Computed values

Na1 Se4 Ti1 (space group No. 14), +3% (010) biaxial strain by r2SCAN -> calculated smallest direct gap 1.275 eV
ordered Hf0.5Zr0.5O2 (space group No. 115), shear strain of +3% between the [001] and [110] directions by SCAN0 -> calculated smallest direct gap 7.186 eV
ordered In0.4Al0.6P0.2As0.8 (space group No. 119), at a pressure of 2 GPa by HSE06 -> calculated smallest direct gap 1.907 eV
Bi1 Ga1 O3 (space group No. 8) by r2SCAN -> calculated smallest direct gap 3.406 eV
O2 Pb2 Se2 Zr1 (space group No. 139), uniaxial [110] strain of +3%, laterally clamped by r²SCAN+SOC -> calculated smallest direct gap 1.460 eV
mercuric selenide (space group No. 154), uniaxial strain ε = -2.25% along [1-100] by SCAN0 -> calculated smallest direct gap 2.877 eV [observed: unstrained HgSe (F-43m): band gap 0.0 eV (zero-gap material)]
Br1 C6 Cl4 N1 O1 (space group No. 4) by DSH -> calculated smallest direct gap 4.392 eV
lanthanum chromium oxide (space group No. 74) by HSE06 -> calculated smallest direct gap 4.494 eV, largest spin moment on one atom 2.539 μB [observed: LaCrO3 (Pnma): ordered moment 2.45 μB (for Cr, 4.2 K); LaCrO3 (orthorhombic, Pnma): optical gap 3.4 eV (optical measurement)]
lithium peroxide(001) slab (space group No. 62), film thickness 12.3 Å by HSE12s -> calculated smallest direct gap 4.322 eV [observed: bulk LiO (P63/mmc): optical gap 3.0 eV (powder, 295 K, UV/Vis diffuse reflectance)]
CaMg5As4 (space group P-3m1) by BLYP -> calculated smallest direct gap 1.176 eV
Na2ZnO2 (space group I4/mmm) by LDA -> calculated smallest direct gap 2.037 eV
O3 Pd1 Te1 (space group No. 11), +0.5% (001) biaxial strain by LDA -> calculated smallest direct gap 0.794 eV